DFT results

monoclinic Ca2 In1 Pd2 (#15) by DFT-r2SCAN → magnetization M 0.00 μB per atom
TiNbB (P3m1) by DFT-PBE → density of states within about 0.2 eV of the Fermi energy 0.769 states/eV per atom, mean carrier speed at the Fermi energy 2.572 10⁵ m/s
CsZn4P3 (P4/mmm) by DFT-HSE06 → calculated direct gap E_g^dir 0.89 eV
tetragonal Cl2 Co4 Mn5 S8 (#115) by r2SCAN+rVV10 → volume per atom 20.2 Å^3/atom
B1 RbH by r2SCAN+rVV10 → mass density 2.73 g/cm³, E_coh per atom 1.86 eV atom⁻¹ [measured: density = 2.59 g/cm³ (rock-salt), cohesive energy = 1.82 eV per atom]
tetragonal Ca2 In1 Pd1 (#123) by DFT-r2SCAN → mass density 5.04 g/cm³, E_coh per atom 3.26 eV atom⁻¹, electronic DOS g(E_F) 0.446 per eV per atom
tetragonal Ta1 Ti1 W2 (#123) by DFT-PBEsol → density of states within about 0.2 eV of the Fermi energy 1.177 states/eV per atom, mean carrier speed at the Fermi energy 5.112 10⁵ m/s, G_H 65.73 GPa, polycrystalline Young's modulus (Hill) 180.4 GPa, elastic tensor component C11 328.7 GPa, elastic tensor component C12 184.4 GPa
tetragonal ordered In0.5Al0.5P (#115) by GLLB-SC → calculated lowest direct bandgap 2.889 eV [measured: In0.5Al0.5P (alloy, F-43m): smallest direct gap = 2.61 eV (film, 6e+17 carriers per cm³, p-type cladding layer in laser structure, photoreflectance)]
orthorhombic C3 Ta2 V1 (#71), (001) surface plane, film thickness 9.1 Å by DFT (LDA) → density of states within about 0.2 eV of the Fermi energy 0.567 states/eV per atom
orthorhombic Ca1 H2 La1 Si2 (#38) by DFT-PBEsol → electron-phonon resistivity at 300 K along the direction of highest conductivity 18.58 μΩ-cm, ratio of the largest to the smallest principal resistivity 3.66, phonon contribution to the electrical resistivity at 77 K (Ziman formula) 3.98 μΩ-cm, temperature coefficient of resistivity (TCR) due to electron-phonon scattering at 300 K 0.419 % per K, electron mean free time in the Drude model at 300 K 12.4 fs, ħω_p (PBEsol) 3.41 eV
tetragonal He1 Si4 V10 (#97), spin-paired calculation by DFT-r2SCAN → calculated VBM–CBM gap 0.00 eV
triclinic Be1 Bi1 F5 (#1) by r2SCAN+rVV10 → magnetization M 0.00 μB per atom
C49-TiSi2 by DFT-PBE → volume per atom 14.3 Å^3/atom [measured: TiSi2 (Fddd): volume = 14.14 Å³/atom (diffraction)]
trigonal ordered MoS0.25Se1.75 (#156), aluminum at the molybdenum position (AlMo) (site 2 of 4), 1/12 substitution by r2SCAN+D3(BJ) → substitution energy E_sub 2.83 eV
hexagonal B1 Ca1 La1 O4 (#190) by PBE0 → magnetization M 0.00 μB per atom
monoclinic H2 Mg1 Mn1 O4 (#6) by DFT-r2SCAN → mass density 3.84 g/cm³, E_coh per atom 4.53 eV atom⁻¹